First-principles data

With r2SCAN, we obtain for RhRu3V4 (space group P4/mmm, tetragonal) a largest spin moment within a sphere of 1.06 μB.

Calculations on AgCo2Y6 (space group Immm, orthorhombic) with r2SCAN yield a largest spin moment within a sphere of 1.11 μB.

With r2SCAN+rVV10, we obtain for Rb3S6Sn2U (space group C2/m, monoclinic) a largest spin moment within a sphere of 1.25 μB.

Calculations on Al3HfTi5 (space group P63/mcm, hexagonal) with r2SCAN yield a largest spin moment within a sphere of 0.57 μB and a best other order less best altermagnet of -1.9 meV per magnetic atom.

Calculations on AgSe8V4 (space group C2/m, monoclinic) with r2SCAN yield a largest spin moment within a sphere of 1.48 μB.

Calculations on GaSe3V (space group P21/m, monoclinic) with r2SCAN+rVV10 yield a largest spin moment within a sphere of 1.85 μB.

Calculations on SbSn6Ti10 (space group P-31m, trigonal) with r2SCAN yield a largest spin moment within a sphere of 0.44 μB.

With r2SCAN, we obtain for Mg3MnRh4 (space group Pmmm, orthorhombic) a largest spin moment within a sphere of 3.75 μB.

With r2SCAN, we obtain for Ca3Mn3N5 (space group P-1) a largest spin moment within a sphere of 3.27 μB.

With r2SCAN+U, we obtain for NpO4Ta (space group P2/c, monoclinic) a largest spin moment within a sphere of 3.42 μB.

Calculations on ZnCoP2O7 (space group P-1) with r2SCAN+U yield a largest spin moment within a sphere of 2.62 μB.

With r2SCAN+U, we obtain for F6FeZr (space group Immm, orthorhombic) a largest spin moment within a sphere of 3.51 μB.

With r2SCAN, we obtain for Co6FeGa5 (space group Cmmm, orthorhombic) a largest spin moment within a sphere of 3.06 μB.

Calculations on Ce2Rb3S6U (space group C2/m, monoclinic) with r2SCAN+rVV10 yield a largest spin moment within a sphere of 2.56 μB.

With r2SCAN, we obtain for Ag3Hf2Pt (space group P4mm, tetragonal) a largest spin moment within a sphere of 0.18 μB.

Calculations on AgFeS2 (space group I-42d, tetragonal) with r2SCAN yield a largest spin moment within a sphere of 3.39 μB, a mean spin splitting in the top 1 eV of filled states of 0.028 eV, a mean spin splitting in the bottom 1 eV of empty states of 0.015 eV and a best other order less best altermagnet of 78 meV per magnetic atom.

With r2SCAN, we obtain for CuTiV (space group P4/nmm, tetragonal) a largest spin moment within a sphere of 1.11 μB.

With r2SCAN, we obtain for AlCoRuSc (space group F-43m, cubic) a largest spin moment within a sphere of 0.94 μB.

With r2SCAN+U, we obtain for Ba4SrMn2O9 (space group P321) a largest spin moment within a sphere of 2.62 μB, a mean spin splitting in the top 1 eV of filled states of 0.006 eV, a mean spin splitting in the bottom 1 eV of empty states of 0.003 eV and a best other order less best altermagnet of 0.5 meV per magnetic atom.

With r2SCAN, we obtain for MnPd2Rh (space group P4/mmm, tetragonal) a largest spin moment within a sphere of 4.06 μB.

With r2SCAN+U, we obtain for K2NiF4-type MnO4Sr2 a largest spin moment within a sphere of 2.55 μB. Experiment gives it an ordered moment of 2.42 μB (K2NiF4 type, for Mn, along c, neutron diffraction).

Calculations on Fe2PdP (space group Cmcm) with r2SCAN yield a largest spin moment within a sphere of 2.58 μB and a best other order less best altermagnet of -23 meV per magnetic atom.

With r2SCAN+U, we obtain for F3FeNa (space group Cmcm, orthorhombic) a largest spin moment within a sphere of 3.47 μB, a mean spin splitting in the top 1 eV of filled states of 0.000 eV, a mean spin splitting in the bottom 1 eV of empty states of 0.003 eV and a best other order less best altermagnet of 0.0 meV per magnetic atom. In experiments on F3FeNa (Pnma), the ordered moment is 4.246 μB (for Fe, 2 K, neutron powder diffraction).

Calculations on Fe3Na7O8 (space group P-1, triclinic) with r2SCAN+U yield a largest spin moment within a sphere of 3.67 μB.